Ba3AcMn2O8 in Amm2 | r²SCAN+U | plasma frequency: 2.27 eV | rms Fermi velocity: 8.40 ×10⁵ m/s | resistivity times mean free path: 80.1 ×10⁻¹⁶ Ω m² | lowest plasma frequency: 0.04 eV | highest plasma frequency: 2.88 eV | resistivity times mean free path along best axis: 49.7 ×10⁻¹⁶ Ω m²
CrPd12Zn3 in P4/mmm | GGA-PBEsol (remark: without LO-TO splitting) | highest zone-center phonon: 231 cm⁻¹
Y2Pd2In in P4/mbm, (100) surface, ending in half a plane of In over Pd | r²SCAN | outer atoms move out from slab middle (In): -0.28 Å
KCaTa2O6 in No. 65 | GAM | density of states within about 0.2 eV of the Fermi level: 0.189 states/eV per atom
CaPt3AuB in P6/mmm | r²SCAN | interband ε2 (3 eV): 9.9 | interband ε2 (5 eV): 5.6
CsBC3BrF9 in No. 198 | r²SCAN | electron density of states mass: 10 m_e | effective density of conduction states at 300 K: 7.9e+20 per cm³ | distance to the next conduction band: 0.00 eV | hole density of states mass: 49 m_e | effective density of valence states at 300 K: 8.5e+21 per cm³ | distance to the next valence band: 0.00 eV
C63Si37 glass (2.008 g/cc) | r²SCAN+rVV10 (remark: a learned potential made the glass) | Young's modulus: 139.534 GPa | mean bond length: 1.824 Å | formation energy: 0.520 eV/atom | pressure: -5.004 GPa
MnAuZn2 in No. 225 | r²SCAN | permittivity at 633 nm (ε1): -8.4 | permittivity at 633 nm (ε2): 9.1
wurtzite zinc monosulfide in No. 186, In_Zn | DD-RSH-CAM (remark: further charges may be stable) | transition level above valence band (+1/-1): 3.65 eV | transition level below conduction band (+1/-1): 0.51 eV
Na3Li2SbO5 in No. 12 | r²SCAN | electron density of states mass: 0.43 m_e | effective density of conduction states at 300 K: 7.1e+18 per cm³ | distance to the next conduction band: 2.37 eV | hole mass: 5.5 m_e | hole density of states mass: 16 m_e | effective density of valence states at 300 K: 1.7e+21 per cm³
dimanganese arsenide in No. 129 | r²SCAN | density: 6.52 g/cm³
TaRh in Pm-3m | HISS | density of states within about 0.2 eV of the Fermi level: 0.977 states/eV per atom | mean Fermi velocity: 5.800 10⁵ m/s
wurtzite CdS in P63mc, +3% biaxial strain in the (0001) plane | DFT-LDA | volume: 24.8 Å³ per atom; vs experiment: unstrained CdS (P63mc): volume 25.12 Å³/atom (diffraction)
HfZrAu2Ge4 in P4mm | r²SCAN | electrons per atom (filled shells, Ge 4s): 1.4 | band centre from the Fermi level (filled shells, Ge 4s): -8.59 eV | electrons per atom (filled shells, Ge 4p): 2.8 | band centre from the Fermi level (filled shells, Ge 4p): -3.34 eV
S46As29Ge15Te10 glass | r²SCAN+rVV10 (remark: a learned potential made the glass; its conductivities tend to be high) | Cahill-Pohl minimum thermal conductivity at 300 K: 0.33 W/(m K) | Cahill-Pohl minimum thermal conductivity at high temperature: 0.33 W/(m K) | longitudinal speed of sound: 2.62 km/s | transverse speed of sound: 1.46 km/s
MgSn5Te6 in No. 12, V_Sn, site 4h at 0 0.17 0.5, in the growth that favours it most | r²SCAN+rVV10 with HSE06 band edges (remark: Its formation energy is below zero at every Fermi level, so either the crystal takes up this defect in bulk, or a competing phase that would limit it isn't listed) | formation energy with Fermi level in mid gap: -1.01 eV
CuClI in No. 2, (100) facet, 16.2 Å film | HISS | work function: 6.84 eV
baddeleyite (zirconium(IV) oxide), nearest-neighbor Mg_Zr–N_O pair | r²SCAN | lowest energy found relative to the nearest pair (charge -3, 4.63 Å apart): -0.34 eV | lowest energy found relative to the nearest pair (charge -3, 4.94 Å apart): -0.36 eV
AgMnCrCl6 in No. 163 | HSE | calculated band gap: 2.80 eV
Ta2Co2RuIrZn2 in P-4m2 | r²SCAN | unscreened plasma energy of free electrons: 3.51 eV | least unscreened plasma energy over polarisations: 3.19 eV | lowest plasmon: 16.25 eV | sunlight absorbed by an opaque piece: 49 % | daylight through a 10 nm film: 20 % | width of hyperbolic range: 0.00 eV
Y2SnSe4 in No. 12 | r²SCAN+rVV10 | mean on site force constant (Y): 118 N/m | mean on site force constant (Sn): 49 N/m | mean on site force constant (Se): 83 N/m
strontium tin oxide in No. 63, V_Sn, in the growth that favours it most | r²SCAN with HSE06 band edges | formation energy with Fermi level at valence band top (charge +2): 4.00 eV | formation energy with Fermi level at valence band top (charge +1): 5.22 eV | formation energy with Fermi level at valence band top (charge 0): 6.58 eV | formation energy with Fermi level at valence band top (charge -1): 8.48 eV | formation energy with Fermi level at valence band top (charge -3): 12.54 eV | formation energy with Fermi level at valence band top (charge -4): 15.45 eV
C18H30Ag6N4O18S2 in No. 2 | r²SCAN+rVV10 | shear modulus: 8.8 GPa | Young's modulus: 23.7 GPa | Poisson ratio: 0.34 | density: 2.91 g/cm³ | hydrostatic bulk modulus: 22.4 GPa | universal anisotropy index: 4.9
LaRhH2 in P4/mmm | r²SCAN | colour CIELAB (L*): 69 | colour CIELAB (a*): 2 | colour CIELAB (b*): 3 | colour CIELAB (C*): 4